Formula & Space group & System & measured & Theory & Remark & Highest Γ-point phonon frequency [cm-1] \\
\hline
FeReB2 & Amm2, orthorhombic & - & - & HSE06 hybrid DFT & doubtful; without LO-TO splitting & 741 \\
Ti2Al3Ru3 & R-3m & - & - & DFT (PBEsol) & without LO-TO splitting & 376 \\
ceria (cerium dioxide) & - & - & highest zone-centre phonon = 465 cm⁻¹ (fluorite) & vdW-DF-cx & without LO-TO splitting & 434 \\
Bi3Au2 & P6_3/mmc, hexagonal & - & - & r2SCAN meta-GGA & without LO-TO splitting & 114 \\
TlKO2 & R-3m, rhombohedral & - & - & r2SCAN meta-GGA & without LO-TO splitting & 430 \\
AuSrBaSb & F-43m, cubic & - & - & r2SCAN+rVV10 & without LO-TO splitting & 109 \\
columbite-type NiV2O6 & Pbcn & - & - & r2SCAN+U & without LO-TO splitting & 902 \\
BaLi2Se2 & P-3m1, trigonal & - & - & DFT (PBEsol) & without LO-TO splitting & 355 \\
NiV & P4/mmm, tetragonal & - & - & PET-OMat-S (machine-learned potential) & without LO-TO splitting & 276 \\
C12H10N2Te2 & P1, triclinic & at a pressure of 3 GPa & - & rVV10 & without LO-TO splitting & 3062 \\
SnLa2BaO6 & R3, rhombohedral & - & - & DFT (PBEsol) & without LO-TO splitting & 555 \\
ordered Cd0.75Hg0.25Te & R3m, rhombohedral & - & - & DFT (PBEsol) & without LO-TO splitting & 155 \\
Mg2Hg3SeTe4 & R3m & - & - & r2SCAN meta-GGA & without LO-TO splitting & 265 \\
MoTi2Ge2 & C2/m, monoclinic & - & - & HSE06 hybrid DFT & without LO-TO splitting & 315 \\
Cu2Mg2Ca3P4 & P-3m1, trigonal & - & - & MACE-MPA-0+D3(BJ) (machine-learned potential) & without LO-TO splitting & 370 \\
Sn2SrTe3 & Immm, orthorhombic & - & - & r2SCAN+rVV10 & has imaginary modes; without LO-TO splitting & 160 \\